First-principles data

With DFT (r2SCAN), we obtain for LaFe₄P₁₂ (No. 204) a nearest neighbours (Fe–P) of 2.25 Å and a nearest neighbours (La–P) of 3.00 Å.
Measurements on GaS (P63/mmc) find a band gap of 2.53 eV (beta polytype, hexagonal, 300 K, photomodulated reflectance). With evGW0, we obtain for 2H-GaS a theoretical band gap of 2.7 eV.
With DFT (r2SCAN), we obtain for YCuSc₄S₈ (No. 160) (remark: signs depend on the cell's orientation) an electrons' part of the Pockels coefficient (r33) of -5.19 pm/V, an electrons' part of the Pockels coefficient (r51) of 2.45 pm/V, an electrons' part of the Pockels coefficient (r22) of -2.15 pm/V and an electrons' part of the Pockels coefficient (r13) of 2.42 pm/V.
Calculations on Y₂Fe₂CP₂ (No. 12) with DFT (r2SCAN) yield an elastic constant (C11) of 218 GPa, an elastic constant (C12) of 48.3 GPa, an elastic constant (C13) of 20.2 GPa, an elastic constant (C22) of 258 GPa, an elastic constant (C23) of 83.4 GPa and an elastic constant (C33) of 168 GPa.